When MgLa4Ag2Zn (R-3m) is calculated with PET-OMat-S (machine-learned potential), the bulk modulus is 44 GPa.
When YV2Ga4 (I4/mmm) is calculated with DFT-r2SCAN, the bulk modulus is 102 GPa.
When cubic WB (Fm-3m, no. 225) is calculated with DFT-r2SCAN, the bulk modulus is 319 GPa. When WB (I41/amd) is measured, the bulk modulus is 381 GPa (powder, radial X-ray diffraction in a diamond anvil cell to 36 GPa).
When monoclinic ordered Sr₁.₂₅Ca₀.₇₅Si (Pm, no. 6) is calculated with DFT-r2SCAN, the bulk modulus is 36 GPa.
When NaBiWO4(SeO4) (I-4) is calculated with DFT-r2SCAN, the bulk modulus is 81 GPa.
When orthorhombic La₃Rh₄P₄ (Immm, no. 71) is calculated with DFT-r2SCAN, the bulk modulus is 137 GPa.
We ran DFT-r2SCAN on monoclinic MgVN₂ (P2/c, no. 13) and found that its bulk modulus is 194 GPa.
When orthorhombic SrLa₃Te₄ (Cmmm, no. 65) is calculated with DFT-PBEsol, the bulk modulus is 55 GPa.
We ran PET-OMat-S (machine-learned potential) on Hf3Ag (P4/mmm) and found that its bulk modulus is 110 GPa.
When cubic ScHfIrCu (F-43m, no. 216) is calculated with DFT-r2SCAN, the bulk modulus is 158 GPa.
We ran DFT-r2SCAN on orthorhombic Cu₂GeSeS₂ (Imm2, no. 44) and found that its bulk modulus is 76 GPa.
When KVSe2 (P63/mmc) is calculated with SG4, the bulk modulus is 61 GPa.